Simulation summary

Crystal & Symmetry & Method & Bulk modulus B$_{0}$ [GPa] & expt. \\
\hline
cubic strontium germanate & Pm-3m, no. 221 & HSEsol & 209 & bulk modulus 203 GPa (powder, synchrotron X-ray diffraction at 22-55 GPa) \\
orthorhombic NiAg$_{5}$ & Cmmm, no. 65 & EAM (force field) & 114 & - \\
Sr3PbS4 & Pm-3m & r²SCAN+rVV10 & 56 & - \\
orthorhombic K$_{2}$CuO$_{2}$ & Immm, no. 71 & r²SCAN+U & 62 & - \\
tetragonal MnNi$_{2}$Al$_{5}$ & I4/mmm, no. 139 & r2SCAN & 128 & - \\
KNbO3 & Pm-3m & r²SCAN+D3 & 199 & KNbO3 (orthorhombic, Amm2): bulk modulus 143 GPa (300 K, isothermal, Murnaghan fit up to 12 GPa, X-ray diffraction under pressure) \\
Mg3Be4CO2N2 & R-3m & r2SCAN & 185 & - \\
MnSO4 & Pnma & r²SCAN+U & 70 & - \\
IrO3 & P6322 & r2SCAN & 195 & - \\
monoclinic La$_{4}$BiSbS$_{2}$ & P2/m, no. 10 & r²SCAN+rVV10 & 68 & - \\
monoclinic Sr$_{2}$Sn$_{3}$O$_{8}$ & C2/m, no. 12 & r2SCAN & 114 & - \\
Y3AgZn2 & P4/mmm & r2SCAN & 67 & - \\
MgRh3Zn2 & P4/mmm & r2SCAN & 166 & - \\
tetragonal Y$_{5}$In$_{2}$Bi & I4/mcm, no. 140 & r2SCAN & 58 & - \\
monoclinic Mn$_{2}$TiSe$_{4}$ & Cm, no. 8 & r2SCAN & 52 & - \\
rhombohedral CaV$_{2}$O$_{4}$ & R3m, no. 160 & r²SCAN+U & 150 & - \\
hexagonal BABF & P6$_{3}$/m, no. 176 & r²SCAN+rVV10 & 85 & - \\
ScPtZnIn & F-43m & r2SCAN & 121 & - \\
η-Zr$_{3}$Zn$_{3}$O & - & r2SCAN & 134 & - \\
ZrPTe & Immm & r2SCAN & 74 & - \\
tetragonal Ba$_{2}$ScPd$_{3}$As$_{4}$ & P-4m2, no. 115 & r2SCAN & 74 & - \\
CaAu2In & Fm-3m & PBEsol & 77 & - \\
rhombohedral TiTa$_{4}$ & R-3m, no. 166 & MACE-MPA-0 (machine-learned potential) & 167 & - \\
hexagonal Pd$_{6}$In$_{2}$As & P-62m, no. 189 & r2SCAN & 142 & - \\